Simulation summary

- Hf₂Si₂SeS [P4/nmm]: DFT-r2SCAN net magnetic moment 0.00 μB/atom
- AlB2-type titanium diboride, under 2.5 GPa pressure: PET-OMAD-S (machine-learned potential) shear modulus (Hill average) 254.9 GPa, Young's modulus (Hill average) 572.8 GPa, elastic constant C11 658.4 GPa, elastic constant C12 73.51 GPa, elastic constant C13 96.25 GPa, elastic constant C33 458.0 GPa; vs measured: TiB2 (P6/mmm): C12 49 GPa (by resonant ultrasound spectroscopy, on a single crystal); TiB2 (P6/mmm) at ambient pressure: shear modulus 259 GPa (polycrystal, dynamic resonance), Young's modulus 510 GPa (fibre, tensile), C11 654.4 GPa (single crystal, 300 K), C13 95.25 GPa (single crystal, 300 K), C33 440 GPa (single crystal)
- LiGdCl4 [I41/a]: DFT-r2SCAN formation energy -2.42 eV/atom
- TlCuHgSe2 [I-4m2]: r²SCAN+rVV10 calculated band gap 0.53 eV
- Ho3RhAu2Cd3 [P-62m], element: H: DFT-r2SCAN (remark: 4f levels left out) mean binding energy of H in the voids 0.24 eV per atom, swelling on filling with H 3.2 %, H atoms taken up per formula unit 2, energy above rivals once filled with H 66 meV per atom, size of the change of volume for each H atom added 3.2 Å³
- CrNiRh [Cmmm]: DFT-r2SCAN density 9.48 g/cm³, energy above competing phases 52 meV/atom, cohesive energy 4.58 eV/atom, states at Fermi level 1.18 per eV per atom
- AlIn₂N₃ [Imm2]: r²SCAN+D4 (remark: doubtful) hole mass (harmonic mean over directions) 0.306 m_e
- gallium-I, [100] axis strained uniaxially by -0.5%: DFT-PBE calculated band gap 0.00 eV; vs measured: unstrained Ga (Cmce): band gap 0 eV (a metal, no gap)